DFT results

Task: estimate the r2SCAN result for C1 Cu1 N1 S1 in P6$_{3}$mc, no. 186 (+0.5% equibiaxial strain in (10$\bar{1}$0)).
Answer: V/N 17.0 Å3/atom
In experiments on unstrained C1 Cu1 N1 S1 (Pbca), the volume is 16.53 Å³/atom (diffraction).

Task: estimate the HSE06 result for YbBiO4 in I41/amd.
Answer: V/N 14.8 Å3/atom

Q: What does PBEsol give for lead hafnium oxide (PbHfO$_{3}$) in R3m, no. 160 (-1.5% equibiaxial strain in (0001))?
A: The V/N is 13.8 Å3/atom.
In the lab, unstrained PbHfO3 (Pbam) shows a volume of 14.12 Å³/atom (diffraction).

Task: estimate the r2SCAN result for Bi1 C36 Ga11 N12 Si36 in Cm, no. 8.
Answer: V/N 10.7 Å3/atom